The first ionisation energy is 760 kJ/mol for cobalt, 737 kJ/mol for nickel, 745 kJ/mol for copper and 906 kJ/mol for zinc.